DFT-PBEsol run on TiSiC2 (R3m), (0001) biaxial strain, ε = +2% finished: lattice constant a = 3.237 angstrom, c-axis length = 15.83 angstrom, mass density = 3.468 g/cm³, mean nearest-neighbor separation = 1.942 angstrom, shortest C nearest-neighbour distance = 1.903 angstrom, maximum distance from C to its first-shell neighbors = 2.063 angstrom
DFT-r2SCAN run on RbGdPt4 (F-43m) finished: mass density = 14.49 g/cm³, cohesive energy = 5.20 eV atom⁻¹, DOS at the Fermi level = 0.67 per eV per atom
DFT-HSE06 run on LiPbP3O9 (P-1) finished: computed energy band gap = 6.14 eV
DFT-r2SCAN run on B2 MgY, uniaxial strain ∥ [110]: +0.8% finished: cell volume per atom = 27.9 Å³/atom; vs lab value: unstrained MgY (Pm-3m): volume 27.20 Å³/atom (diffraction)
DD-RSH-CAM run on CaMg9O10 (Pmmm) finished: computed DD-RSH-CAM minimum direct gap minus fundamental gap = 0.00 eV
r2SCAN+U run on BaCoTeO6 (C2/c) finished: largest atom-resolved magnetic moment = 0.96 μ_B, saturation magnetisation μ_0M_s = 0.00 T, ferromagnetic stabilization energy relative to the lowest competing magnetic order = -1 meV per magnetic atom
PBE+D3 run on MgZnO2 (R3m), uniaxial strain ∥ [11-20]: +0.75% finished: elastic strain energy = 0.234 meV atom⁻¹, stress along the uniaxial loading direction (positive for tension) = 0.794 GPa
r2SCANh run on Pb3ZrTi2O9 (Cm), neutral Pb-on-Ti antisite (5-fold site), 30-atom cell finished: computed largest energy gap near the Fermi level = 3.175 eV, computed HOMO-LUMO gap = 3.175 eV
r2SCAN+rVV10 run on Zn2SiSe4 (I-4) finished: ΔEf = -0.68 eV atom⁻¹
r2SCAN+D4, for the best-conducting or the mean polarisation run on HfGeTe (P4/nmm) finished: lowest plasmon energy for the electric field along the most conductive direction or averaged over directions = 19.36 eV
PBE+D3 run on rock salt barium sulfide (Fm-3m), (110) biaxial strain, ε = -2.4% finished: computed minimum direct band gap = 2.171 eV; vs lab value: unstrained BaS (NaCl type, Fm-3m): smallest direct gap 3.94 eV (single crystal, 2 K, direct gap at X point)
DFT-PBEsol run on NbTaW2 (P4/mmm) finished: bulk modulus = 257 GPa
DFT-r2SCAN run on Ca3Al2Si6 (P-3m1) finished: net magnetization = 0.00 μ_B/atom
MACE-MPA-0 (machine-learned potential) run on rock salt scandium arsenide, (001) biaxial strain, ε = -2.4% finished: min. optical phonon freq. at Γ (imag. as negative) = 211.4 1/cm
DFT-PBE run on GeSi4 (R3m), uniaxial strain ∥ [0001]: -2% finished: average Poisson strain = 0.339 %
DFT-r2SCAN run on Zr4Au3Al9 (R32) finished: computed energy band gap = 0.00 eV
DFT-PBEsol run on Pd2CdZn (I4/mmm) finished: electrical resistivity of a square nanowire 8 nm wide at 300 K = 12.2 micro-ohm cm
r2SCAN+rVV10, for the best-conducting or the mean polarisation run on ZnInN (P4/nmm) finished: lowest plasmon energy for the electric field along the most conductive direction or averaged over directions = 10.85 eV
DFT-r2SCAN run on Zr2CN (P4/mmm) finished: r2SCAN resistivity of a square wire of width 8 nm at 300 K = 20.4 micro-ohm cm
PBE+D3(BJ) run on HfZrS4 (P-3m1), -4.5% uniaxial strain along [1-100] finished: lattice constant a = 3.504 angstrom, c-axis length = 23.07 angstrom, mass density = 5.242 g/cm³, mean nearest-neighbor separation = 2.512 angstrom, shortest Zr nearest-neighbour distance = 2.520 angstrom, maximum distance from Zr to its first-shell neighbors = 2.553 angstrom
WC run on GaIn2 (Fm-3m), on the lattice of PtIn2 (remark: doubtful) finished: mean carrier speed at the Fermi energy = 12.55 10⁵ m/s
DFT-r2SCAN run on Ba3Ho4O9 (R-3c) finished: mass density = 7.55 g/cm³, decomposition energy (negative if stable) = -9 meV atom⁻¹
DFT-HSE06 run on samarium oxide (Sm2O3) (R-3c) (remark: 4f levels left out) finished: computed energy band gap = 5.47 eV; vs lab value: Sm2O3 (cubic, Ia-3): band gap 5.0 eV
PBE+D3(BJ) run on B2 MgAg, (001) biaxial strain, ε = +4.5% (remark: doubtful: the k-mesh, or the interpolation on it, may be too coarse) finished: ⟨σ∥⟩ (tension positive) = 3.907 GPa
DFT-r2SCAN run on Rb4LiAgO4 (C2/m) finished: ΔEf = -1.12 eV atom⁻¹
PET-OMat-S (machine-learned potential) run on Y2C (R-3m), +3% uniaxial strain along [0001] (remark: without LO-TO splitting) finished: top zone-centre optical mode = 374 1/cm
DFT-r2SCAN run on Ti2NiCu (Pmm2) finished: root mean square Fermi velocity = 2.68 10⁵ m/s
DFT-PBEsol run on Ni2Al2Ge (P-3m1) finished: bulk resistivity at room temperature = 7.8 micro-ohm cm
r2SCAN+rVV10 run on NaTaKr2Cl6 (Fm-3m) finished: net magnetization = 0.00 μ_B/atom
DFT-PBEsol run on NaLiB2H8 (Amm2) finished: computed minimum direct band gap = 6.452 eV
DD-r2SCANH with spin-orbit coupling run on Ca3As4 (Fdd2) finished: DD-r2SCANH minimum direct gap minus fundamental gap = 0.29 eV
r2SCAN+rVV10 run on Na4Si5O12 (Ima2) finished: frequency of the lowest-lying optic mode at the zone centre = 40 1/cm, maximum zone-center phonon frequency with LO-TO splitting = 1269 1/cm